DFT results

Li2LaCeF8 in I-4 by r2SCAN+U => average volume per atom 13.6 Å^3/atom
FeCoNi2 in I4/mmm by PET-OMat-S (machine-learned potential) => average volume per atom 11.0 Å^3/atom
Ca5In2Ga2 in Cmce, orthorhombic by r²SCAN => average volume per atom 29.4 Å^3/atom
TiCo2Al5 in I4/mmm by r²SCAN => average volume per atom 13.5 Å^3/atom
ordered TiPtSi0.25Ge0.75 in P-43m, cubic by GGA-PBEsol => average volume per atom 17.1 Å^3/atom
C16H8O3 in P-1, triclinic by r2SCAN+rVV10 => average volume per atom 10.2 Å^3/atom
Na3W2O7 in Cmc21, orthorhombic by r2SCAN+rVV10 => average volume per atom 11.9 Å^3/atom
ordered Ba3PI1.5Cl0.5 in C2/m, monoclinic by r2SCAN+rVV10 => average volume per atom 38.2 Å^3/atom
Ca2Mn2C2N in C2/m, monoclinic by r²SCAN => average volume per atom 13.0 Å^3/atom
BaSeSO6 in R3, rhombohedral by r2SCAN+D3(BJ) => average volume per atom 22.0 Å^3/atom
ordered SnSTe0.5Se0.5 in Pmc21, orthorhombic by r2SCAN+D3(BJ) => average volume per atom 26.5 Å^3/atom
MgAl2SnO6 in R3, +1% biaxial strain in the (0001) plane by MACE-MPA-0 (machine-learned potential) => average volume per atom 10.2 Å^3/atom
tetragonal PtS, +0.75% biaxial strain parallel to (001) by rSCAN => average volume per atom 18.8 Å^3/atom [experiment: unstrained PtS (P42/mmc): volume 18.36 Å³/atom (diffraction)]
SnGe5 in P21/m, monoclinic, +1.5% biaxial strain parallel to (001) by GGA-PBEsol => average volume per atom 25.3 Å^3/atom
Pt7Ni2 in P-31m, trigonal by MEAM (force field) => average volume per atom 14.2 Å^3/atom
Ag3Pb2Sn3P6 in I-43m, cubic by r²SCAN => average volume per atom 23.8 Å^3/atom
ZrNbCGe in P-3m1, trigonal by r2SCAN+D3(BJ)-ATM => average volume per atom 15.3 Å^3/atom
Ca2RhAu in P4/mmm by r²SCAN => average volume per atom 21.5 Å^3/atom
CuNiCoFeO4 in P4/nmm, tetragonal by r2SCAN+U => average volume per atom 9.6 Å^3/atom
Ag6CdTe4 in I-42m, tetragonal by r2SCAN+rVV10 => average volume per atom 24.2 Å^3/atom
Cs2Th(AsO4)2 in I41/amd, tetragonal by r²SCAN => average volume per atom 19.4 Å^3/atom [experiment: volume 19.19 Å³/atom (293 K, diffraction)]
MgNb2Ru3 in P4/mmm, tetragonal by r²SCAN => average volume per atom 15.7 Å^3/atom
Mg7Al22O40 in C2, monoclinic by r²SCAN => average volume per atom 9.5 Å^3/atom
ScAsSb in P4/nmm, tetragonal by r²SCAN => average volume per atom 22.8 Å^3/atom
Mo(S1−xOx)2 (x = 0.128) in R3m, rhombohedral, configurationally random alloy by r2SCAN+rVV10 => average volume per atom 17.5 Å^3/atom
RbTlTcCl6 in P-31c, trigonal by r2SCAN+rVV10 => average volume per atom 30.0 Å^3/atom
Ta3AgSi in P21/m, monoclinic by r²SCAN => average volume per atom 16.9 Å^3/atom
Hf5WZn2 in I4/mmm, tetragonal by MS-B86bl => average volume per atom 18.8 Å^3/atom
TlIBr in I4/mmm by r2SCAN+rVV10 => average volume per atom 38.2 Å^3/atom
eta-AuSn4 in Ccce by HSE06+D3 => average volume per atom 23.9 Å^3/atom [experiment: AuSn4 (Aea2): volume 24.84 Å³/atom (diffraction)]
CaHg2O3 in C2/c, monoclinic by r²SCAN => average volume per atom 16.2 Å^3/atom
BaCa2Ge4 in Immm by r²SCAN => average volume per atom 26.1 Å^3/atom